First-principles data

Crystal & Symmetry & Case & Functional & Remark & Result & lab value \\
\hline
SrCaTe4 & P4/nbm & - & r2SCAN+rVV10 & - & average vibrational frequency of the strontium atoms 105 cm^-1; average vibrational frequency of the calcium atoms 148 cm^-1; average vibrational frequency of the tellurium atoms 93 cm^-1 & - \\
Au3RbSe2 & #164 & - & r2SCAN+rVV10 & - & electron effective mass m* 0.38 mₑ & - \\
CuDyPb & #131 & - & GGA-PBEsol & - & mean atomic volume 24.6 A^3/atom & - \\
GeOsSc & #189 & (11-20) surface plane, terminated by Os over 2 Sc & r²SCAN & - & vacuum work function 3.77 eV & - \\
HfB2(11-20) [P6/mmm] on top of KN3(112) [I4/mcm] & - & - & r2SCAN+rVV10 & - & minimum atom–atom distance between film and substrate 1.44 Å; interfacial dipole shift 2.36 eV & - \\
Ni3Cu2Zn2 & C2/m & - & r²SCAN & - & ε′(633 nm) -8.9; dielectric loss factor ε″ at 633 nm wavelength 20 & - \\
YNaO2 & P63/mmc & - & r²SCAN & - & formation enthalpy -2.89 eV per atom & - \\
77In2O3·23Ga2O3 glass & - & - & r²SCAN & a learned potential made the glass & static relative permittivity 16.141 & - \\
LaNi4Sc & #191 & - & vdW-DF-cx & - & net magnetic moment μ 0.10 μB/atom & - \\
CuNiZn & #107 & - & r²SCAN & - & abs. cross section per particle volume (small sphere in water, 400–700 nm) 20 μm²/μm³; abs. cross section per particle volume (small sphere in water, 700–1350 nm) 4.6 μm²/μm³ & - \\
MgScCl4 & P-3m1 & - & r2SCAN+rVV10 & - & calculated bandgap 0.33 eV & - \\
Au3Rb3Zn4 & #164 & - & Ziman's formula (on r2SCAN's electron-phonon coupling, with PBEsol's spin-orbit correction) & - & r2SCAN phonon-limited temperature coefficient of resistivity α at 300 K with any correction for spin-orbit coupling 0.343 % per K & - \\
LaTaN2O & Ima2 & - & MACE-MPA-0 (machine-learned potential) & - & lowest zone-center optical phonon frequency (negative if imaginary) 64.58 cm^-1 & - \\
beta-O5V2 & - & Fe incorporated on the vanadium sublattice, site 2e at 0.2 0.25 0.4, in equilibrium with the phases into which the crystal would decompose & r2SCAN+rVV10 with HSE06 band edges & further charges may be stable & formation energy for E_F in the middle of the band gap 2.23 eV & - \\
BiNb3Te3 & #176 & - & r2SCAN+rVV10 & - & ε′(633 nm) 7.9; dielectric loss factor ε″ at 633 nm wavelength 15 & - \\
BaRhSn3 & #107 & - & r²SCAN & - & partial DOS of Ba 5d states at E_F per eV and Ba atom 0.27; partial DOS of Rh 4d states at E_F per eV and Rh atom 0.42; partial DOS of Sn 5s states at E_F per eV and Sn atom 0.057; partial DOS of Sn 5p states at E_F per eV and Sn atom 0.30 & - \\
LiGa & Fd-3m & - & r²SCAN & Its bands change steeply within kT of the Fermi level, as in a semimetal, so the values depend strongly on where the functional puts the bands' edges & intraband plasma frequency Ω_p 2.0 eV; root-mean-square Fermi velocity 0.45 ×10⁶ m/s; total DOS at the Fermi level (both spins) 0.11 per eV per atom; dimensionless electron–phonon coupling (EPC) strength λ 0.22; transport electron-phonon coupling constant 0.26; phonon energy at which the cumulative transport electron-phonon coupling reaches half its total 18 meV & - \\
ramsdellite MnO2 & - & - & r²SCAN & - & largest local moment 2.46 μB; μ_0M_s 0.00 T; min(E_non-FM) − E_FM -50 meV per magnetic atom & MnO2 (rutile, P42/mnm): ordered moment 2.34 μB (for Mn, neutron scattering) \\
Cd2SnPbAs2Sb2 & C2 & - & AM05 & - & formation enthalpy 0.05 eV per atom & - \\
LuRu & Pm-3m & - & r²SCAN & - & reflectance dip wavelength 390 nm; dip reflectance 34 % & - \\
Br2Ca2CuO2 & #139 & - & r2SCAN+rVV10 & - & calculated electronic band gap of a single layer 0.71 eV; calculated minimum vertical band gap of the free-standing layer 1.24 eV & - \\
OTi5 & #15 & - & r²SCAN & - & partial DOS of Ti 3d states at E_F per eV and Ti atom 0.70; partial DOS of O 2p states at E_F per eV and O atom 0.020 & - \\
LaAg4Zn2 & I4/mmm & - & r²SCAN & - & ρλ product along the least favorable axis 14.7 ×10⁻¹⁶ Ω m² & - \\
collinsite (Ca2Mg(PO4)2·2H2O) & - & N incorporated on the O sublattice, site 2i at 0.07 0.95 0.28 & HSE & - & ε(+/0) − E_v 1.91 eV; E_c − ε(+/0) 5.56 eV; ε(0/-) − E_v 2.98 eV; E_c − ε(0/-) 4.50 eV & - \\
AsTi2Zr & #63 & - & r²SCAN & - & NN Ti–As separation 2.60 Å; NN Zr–As separation 2.80 Å & - \\
NbMnB3 & Cmcm & - & r²SCAN & - & B–B nearest-neighbor distance 1.78 Å; NN Mn–B separation 2.15 Å; NN Nb–B separation 2.39 Å & - \\
La2Au4Ge3Bi & P-4m2 & - & r²SCAN & - & unscreened free-electron (Drude) plasma energy 3.43 eV; minimum unscreened plasma energy over polarizations 2.42 eV; energy of the lowest-lying plasmon 12.32 eV; plasmonic quality factor −ε_1/ε_2 at 633 nm 0.08; α_s (opaque sample) 41 %; visible light transmittance of a 10 nm film 22 % & - \\
Ca2MnO7V & #8 & - & r2SCAN+U & - & Néel temperature 2.6 K; T_ord (mean field) 5.4 K; Curie–Weiss θ -2.3 K; magnon band width 1.8 meV; maximum magnon velocity 0.82 km/s; slowest magnon speed 0.14 km/s & - \\
BaCaGeSe4 & #11 & - & r2SCAN+rVV10 & - & Ba 5p electron count per atom (filled states) 6.0; VBM-referenced center of mass of the occupied Ba 5p partial DOS -12.87 eV; Ge 4s electron count per atom (filled states) 1.2; VBM-referenced center of mass of the occupied Ge 4s partial DOS -9.77 eV; Ge 4p electron count per atom (filled states) 2.3; Se 4p electron count per atom (filled states) 4.9 & - \\
HfMo2Si2Zr & #31 & - & LDA & - & calculated bandgap 0.00 eV & - \\
BiF6NiRb & #143 & - & PBEsol0 & - & calculated bandgap 6.40 eV & - \\
AgMnO8S2 & #12 & - & r2SCAN+U & - & mean atomic volume 12.5 A^3/atom & - \\